compound & symmetry & method & remark & result & observed \\
\hline
Sr$_{5}$TeSe$_{4}$ & #87 & r2SCAN and r2SCAN+rVV10 & - & optical permittivity ε$_{opt}$ 4.87; ionic permittivity 5.67; index of refraction (n) 2.21; optical birefringence 0.000; sub-bandgap reflectance 0.142; electronic polarizability 42.7 Å³ per formula unit & - \\
perovskite YScO$_{3}$ & - & r2SCAN & - & optical permittivity ε$_{opt}$ 4.35; ionic permittivity 21.7; index of refraction (n) 2.08; optical birefringence 0.054; sub-bandgap reflectance 0.124; electronic polarizability 7.71 Å³ per formula unit & - \\
IrV3O9 & C2/c & HSE06 & - & optical permittivity ε$_{opt}$ 5.66; index of refraction (n) 2.38; optical birefringence 0.066; sub-bandgap reflectance 0.166; electronic polarizability 29.0 Å³ per formula unit & - \\
CaV2O6 & C2/m & r2SCAN & - & optical permittivity ε$_{opt}$ 4.67; ionic permittivity 13.9; index of refraction (n) 2.16; optical birefringence 0.365; sub-bandgap reflectance 0.135; electronic polarizability 14.6 Å³ per formula unit & - \\
ZnMnIn$_{4}$S$_{8}$ & #8 & HSE06 & - & optical permittivity ε$_{opt}$ 5.66; index of refraction (n) 2.38; optical birefringence 0.059; sub-bandgap reflectance 0.167; electronic polarizability 47.0 Å³ per formula unit & - \\
ZnAl2Te4 & P-42m & r2SCAN and r2SCAN+rVV10 & - & optical permittivity ε$_{opt}$ 7.42; ionic permittivity 2.44; index of refraction (n) 2.72; optical birefringence 0.011; sub-bandgap reflectance 0.214; electronic polarizability 34.4 Å³ per formula unit & - \\
MgZn$_{4}$S$_{5}$ & #156 & HSE06 & - & optical permittivity ε$_{opt}$ 4.81; index of refraction (n) 2.19; optical birefringence 0.004; sub-bandgap reflectance 0.140; electronic polarizability 27.0 Å³ per formula unit & - \\
N$_{2}$H$_{9}$InP$_{2}$O$_{8}$ & #43 & r2SCAN & has imaginary modes & optical permittivity ε$_{opt}$ 2.64; index of refraction (n) 1.62; optical birefringence 0.017; sub-bandgap reflectance 0.056; electronic polarizability 16.6 Å³ per formula unit; highest longitudinal-optic (LO) polar mode frequency 3374 cm⁻¹ & - \\
LaVO$_{4}$ & #88 & r2SCAN & - & optical permittivity ε$_{opt}$ 4.49; ionic permittivity 13.2; index of refraction (n) 2.12; optical birefringence 0.064; sub-bandgap reflectance 0.129; electronic polarizability 10.4 Å³ per formula unit & - \\
CsCu$_{2}$Br$_{3}$ & #63 & HSE06 & - & optical permittivity ε$_{opt}$ 3.49; index of refraction (n) 1.87; optical birefringence 0.066; sub-bandgap reflectance 0.091; electronic polarizability 18.1 Å³ per formula unit & - \\
TeO$_{2}$ & #5 & r2SCAN & - & optical permittivity ε$_{opt}$ 4.49; ionic permittivity 12.9; index of refraction (n) 2.12; optical birefringence 0.373; sub-bandgap reflectance 0.129; electronic polarizability 6.13 Å³ per formula unit & TeO2 (alpha, tetragonal paratellurite, P41212): electronic permittivity = 5.38 (single crystal, along c, 300 K, FT-IR reflectance); TeO2 (phase not stated): refractive index = 2.35 (visible); TeO2 (tellurite, Pbca): size of the birefringence = 0.35 (single crystal, at 671 nm) \\
MgIn$_{2}$F$_{8}$ & #12 & HSE06 & - & optical permittivity ε$_{opt}$ 2.22; index of refraction (n) 1.49; optical birefringence 0.049; sub-bandgap reflectance 0.039; electronic polarizability 9.37 Å³ per formula unit & - \\
AgCu$_{2}$PS$_{4}$ & #31 & r2SCAN & - & optical permittivity ε$_{opt}$ 7.83; ionic permittivity 1.75; index of refraction (n) 2.80; optical birefringence 0.076; sub-bandgap reflectance 0.224; electronic polarizability 24.5 Å³ per formula unit & - \\
Sr$_{5}$Ta$_{4}$O$_{15}$ & #165 & HSE06 & - & optical permittivity ε$_{opt}$ 3.99; index of refraction (n) 2.00; optical birefringence 0.105; sub-bandgap reflectance 0.111; electronic polarizability 38.1 Å³ per formula unit & - \\
half-Heusler ZrNiSn & F-43m & r2SCAN & - & optical permittivity ε$_{opt}$ 19.3; ionic permittivity 5.41; index of refraction (n) 4.39; optical birefringence 0.000; sub-bandgap reflectance 0.396; electronic polarizability 11.7 Å³ per formula unit & - \\
SiO$_{2}$ & #9 & HSE06 & - & optical permittivity ε$_{opt}$ 2.11; index of refraction (n) 1.45; optical birefringence 0.003; sub-bandgap reflectance 0.034; electronic polarizability 2.90 Å³ per formula unit & refractive index = 1.47 (tridymite, at 589 nm, average over directions), size of the birefringence = 0.004 (tridymite (monoclinic), at 589 nm); SiO2 (phase not stated): electronic permittivity = 2.37 \\
Ag$_{2}$SiTe$_{3}$ & #36 & r2SCAN and r2SCAN+rVV10 & - & optical permittivity ε$_{opt}$ 10.2; ionic permittivity 1.78; index of refraction (n) 3.19; optical birefringence 0.260; sub-bandgap reflectance 0.273; electronic polarizability 32.3 Å³ per formula unit & - \\
Tl$_{2}$Au$_{4}$S$_{3}$ & #59 & r2SCAN & - & optical permittivity ε$_{opt}$ 9.66; ionic permittivity 9.81; index of refraction (n) 3.11; optical birefringence 0.269; sub-bandgap reflectance 0.263; electronic polarizability 39.3 Å³ per formula unit & - \\
Ba2As6O11 & P1 & r2SCAN & - & optical permittivity ε$_{opt}$ 3.65; ionic permittivity 8.21; index of refraction (n) 1.91; optical birefringence 0.153; sub-bandgap reflectance 0.098; electronic polarizability 36.0 Å³ per formula unit & - \\
Sr$_{2}$CaSb$_{2}$ & #164 & HSE06 & - & optical permittivity ε$_{opt}$ 8.12; index of refraction (n) 2.85; optical birefringence 0.033; sub-bandgap reflectance 0.231; electronic polarizability 30.5 Å³ per formula unit & - \\
BaCa3Te4 & P63/mmc & r2SCAN and r2SCAN+rVV10 & - & optical permittivity ε$_{opt}$ 5.86; ionic permittivity 5.26; index of refraction (n) 2.42; optical birefringence 0.065; sub-bandgap reflectance 0.173; electronic polarizability 40.7 Å³ per formula unit & - \\
AgGaTeSe & I212121 & r2SCAN and r2SCAN+rVV10 & - & optical permittivity ε$_{opt}$ 8.82; ionic permittivity 2.61; index of refraction (n) 2.97; optical birefringence 0.008; sub-bandgap reflectance 0.246; electronic polarizability 18.8 Å³ per formula unit & - \\
MgTe & #166 & HSE06 & - & optical permittivity ε$_{opt}$ 4.99; index of refraction (n) 2.23; optical birefringence 0.106; sub-bandgap reflectance 0.145; electronic polarizability 9.01 Å³ per formula unit & - \\
quadruple perovskite GdCu$_{3}$Fe$_{4}$O$_{12}$ & - & HSE06 & - & optical permittivity ε$_{opt}$ 7.74; index of refraction (n) 2.78; optical birefringence 0.000; sub-bandgap reflectance 0.222; electronic polarizability 33.2 Å³ per formula unit & - \\